Formula; Space group; System; Method; Remark; Result; experimental value
tetragonal V₃Cr₂Pd; P4/mmm; -; r2SCAN; -; D(E_F) 0.84 per eV per atom; -
W substituting for Ti at the interface between C49-TiSi₂(010) and Si₀.₅Ge₀.₅(001); -; incorporated dose: 1.62x10^14 at/cm2; HSE06; "an idealized interface; the same calculation in r2SCAN failed its lab check"; "substitutional impurity energy on the Ti site in the second atomic layer of C49-TiSi₂, relative to the main interface site 0.00 eV; relative energy of a dopant substituting for Ti in bulk C49-TiSi₂ (main interface site = 0) 0.88 eV"; -
hexagonal Pd₂Si; P6̄2m; -; revTPSS; -; mean atomic volume 13.8 A^3/atom; volume 13.94 Å³/atom (diffraction)
orthorhombic SrNi₆In₆; Immm; -; r2SCAN; -; "mean Bader charge on strontium atoms 1.25 e; mean Bader charge on nickel atoms -0.37 e; mean Bader charge on indium atoms 0.16 e"; -
Mg7B; I4/mmm; -; r2SCAN; -; E_form 0.20 eV per atom; -
monoclinic La₂Be₂O₅; C2/c; holes; r2SCAN + SOC; -; "maximum power factor divided by relaxation time at 300 K 11 ×10¹⁰ W/(m K² s); maximum power factor divided by relaxation time at 600 K 25 ×10¹⁰ W/(m K² s); maximum power factor divided by relaxation time at 900 K 33 ×10¹⁰ W/(m K² s)"; -
amorphous Ge₂₁Te₁₄S₆₅ (at.%); -; -; r2SCAN with HSE06's shift; "a learned potential made the glass; this method failed a lab check: Tauc gap, between like materials"; computed Tauc optical gap 1.550 eV; -
monoclinic Mg₃(TeO₃)₂Cl₂; C2/m; -; r2SCAN+rVV10; elastically unstable; "elastic stiffness constant C44 -3.4 GPa; elastic stiffness constant C55 26.0 GPa; elastic stiffness constant C66 25.9 GPa; elastic stiffness constant C15 -3.7 GPa; elastic stiffness constant C25 -6.8 GPa; elastic stiffness constant C35 -5.4 GPa"; -